Simulation summary

| Compound | Space group | Case | Method | Remark | Result | experimental value |
|---|---|---|---|---|---|---|
| Cu2ScZn | P4/mmm, tetragonal | - | HSE06 | - | lowest ω_opt(Γ) (< 0 if imaginary) 131.7 1/cm | - |
| Ba2GaO6Pt | R-3m, rhombohedral | - | r2SCAN | - | plasma frequency ω_p 0.85 eV; Fermi velocity v_F (rms) 1.01 ×10⁵ m/s; product of resistivity and mean free path 74.8 ×10⁻¹⁶ Ω m²; lowest Drude plasma frequency 0.84 eV; largest principal plasma frequency 0.87 eV; electrical resistivity times electron mean free path (ρ·λ) for transport along the best axis 71.4 ×10⁻¹⁶ Ω m² | - |
| Al3GaO6 | R-3, rhombohedral | point defect Va_Ga, at the defect's most favorable μ limit | r2SCAN with HSE06 band edges | further charges may be stable | energy of formation for net charge -2 with the electron chemical potential at the VBM 9.27 eV; energy of formation for net charge -3 with the electron chemical potential at the VBM 12.47 eV | - |
| IrPPd | P4/nmm, tetragonal | - | r2SCAN | - | colour parameter L* 74; CIE a* 6; colour coordinate b* 0.00; CIELAB chroma C* 6 | - |
| spinel N4Si3 | - | - | r2SCAN with independent particles and HSE06's gap, where absorption reaches 1 per μm | 1.14 eV above the gap | photon energy at α = 1 × 10⁴ cm⁻¹ 5.93 eV | - |
| Cd3Hf4Mg5O16 | C2, monoclinic | - | a hybrid's calculation of manganese's light (HSE06 ΔSCF on r2SCAN+U's structure, scaled to measurement) | - | emission energy E_em of Mn²⁺ 2.45 eV | - |
| Pb3V2O8 | P21/c | - | r2SCAN | - | 2p orbital population per O atom (occupied states) 4.8; occupied O 2p band centre relative to the VBM -2.24 eV | - |
| AlMoV2 | Ama2, orthorhombic | - | r2SCAN | - | modulus of rigidity 74.4 GPa; E-modulus 197 GPa; Poisson coefficient 0.33; density ρ 6.59 g/cc; bulk modulus under hydrostatic loading 188 GPa; universal elastic anisotropy (A_U) 0.39 | - |
| Bi2S2Se | R-3m | -0.8% uniaxial strain along [1-100] | HSE06+D3(BJ) | - | computed minimum direct energy gap 1.204 eV; strain-induced change in total energy 0.375 meV atom⁻¹; longitudinal stress in uniaxial tension (+) or compression (−) -0.582 GPa | - |
| Mg4RhAu3 | P4/mmm | - | r2SCAN | - | ⟨ε_2^inter⟩ (800–2500 nm) 47 | - |
| LiS2Tb | R-3m, rhombohedral | - | r2SCAN | - | distance between the nearest lithium and sulfur atoms 2.74 Å; distance between the nearest terbium and sulfur atoms 2.74 Å | - |
| Mg4Pt5Sb4 | R3m, rhombohedral | Sb-121 Moessbauer spectrometry | r2SCAN | - | mean isomer shift δ with respect to InSb 0.66 mm/s | - |
| P63/mmc WSe2(0001) on R-3m GeSb2Te4(0001) | - | - | r2SCAN+rVV10 with HSE06 band edges | - | barrier height for electrons going from GeSb2Te4 to WSe2 0.829 eV | - |
| AlC2SnV4 | P-6m2, hexagonal | - | r2SCAN | - | colour parameter L* 77; CIE a* 0.00; colour coordinate b* 4; CIELAB chroma C* 4 | - |
| L10 AuCu | P4/mmm | -1% uniaxial strain along [100] | LDA+SOC | - | density of electronic states g(E) within roughly 0.2 eV on either side of the Fermi level 0.286 states/eV per atom; average v_F 9.385 10⁵ m/s | - |
| GaIn2N6Sc3 | P3m1, trigonal | applied [1-100]–[0001] shear of +3.38% | HSE06 | - | computed minimum direct energy gap 2.279 eV | - |
| CrPt7 | Fm-3m, cubic | - | PET-OMat-S (machine-learned potential) | - | G_H 55.39 GPa; Hill Young's modulus E_H 151.8 GPa; elastic constant C11 239.2 GPa; elastic constant C12 173.3 GPa; elastic constant C44 78.44 GPa; ν_H 0.370 | - |
| Mn6O12Sr | C2/m, monoclinic | - | r2SCAN+U | - | slope of E_g versus pressure -3.0 meV/GPa; computed band gap volume deformation potential 0.38 eV; d ln μ/d ln V of the magnetic moment μ 0.29; bulk modulus under hydrostatic loading 125 GPa | - |
| Hf4Ru7As6 | Amm2 | - | r2SCAN | - | modulus of rigidity 82 GPa; E-modulus 215 GPa | - |
| MnN3Sr3 (0001) surface | P63/m, hexagonal | 13.0 Å thick | r2SCAN | doubtful | surface formation energy 0.67 J m⁻² | - |
| CaIn2NiO5 | Pmc21, orthorhombic | - | r2SCAN+U | the magnetic order is undecided | net magnetic moment μ 0.00 μB per atom | - |
| montroydite (HgO) | - | -2.4% biaxial strain in (010), no Poisson relaxation | rev-vdW-DF2 | - | computed energy band gap 1.08 eV | unstrained HgO (Pnma): band gap 2.2 eV |
| Mg4CdS5 | I-4m2 | Cd vacancy | r2SCAN with HSE06 band edges | - | emission bandwidth at 300 K for electron capture by a center of charge -1 0.44 eV | - |
| La2Zr2O5S2 | I4/mmm | - | r2SCAN | - | principal EFG component V_zz at the La site 2.49 ×10²¹ V/m²; quadrupole asymmetry parameter for lanthanum 0.00; modulus of the lanthanum nuclear quadrupole coupling e²Qq/h 12.4 MHz; max. NQR freq. (La) 2.66 MHz; principal EFG component V_zz at the Zr site 4.65 ×10²¹ V/m²; quadrupole asymmetry parameter for zirconium 0.00 | - |
| Pt3Rb2Te4 | Fmmm, orthorhombic | - | r2SCAN+rVV10 | - | conduction-band density-of-states effective mass 0.85 mₑ; N_C (300 K) 2e+19 cm⁻³; energy separation to the next conduction band 0.83 eV; m_h* 0.53 mₑ; effective hole mass for density of states calculations 0.73 mₑ; effective density of states for holes at T = 300 K 1.6e+19 cm⁻³ | - |
| OTeZr | P4/nmm, tetragonal | - | PBEsol | - | B_0 51 GPa | - |
| As3CuGe2 (010) surface | Imm2, orthorhombic | GeAs termination above CuAs | r2SCAN | - | surface formation energy 0.75 J m⁻² | - |
| Zn2GeBr6 | C2/c | - | r2SCAN+rVV10 | - | effective mass of electrons 0.75 mₑ | - |
| TaNb3Ga2C2 | P3m1 | - | r2SCAN | - | N(E_F) 0.41 per eV per atom | - |
| CSc | Pnma, orthorhombic | - | r2SCAN | - | scandium 3d density of states at the Fermi energy per eV per scandium atom 0.39; carbon 2p density of states at the Fermi energy per eV per carbon atom 0.11 | - |
| Cu4Pd | P42/m, tetragonal | -1.2% equibiaxial strain in (001) | PET-MAD-S 1.6 (machine-learned potential) | - | volume per atom 12.1 A^3/atom | unstrained Cu4Pd (P42/m): volume 12.44 Å³/atom (diffraction) |
| Co4MgTa | F-43m, cubic | - | r2SCAN | - | mean-field ordering temperature 1090 K; Curie-Weiss temperature θ_CW 1090 K | - |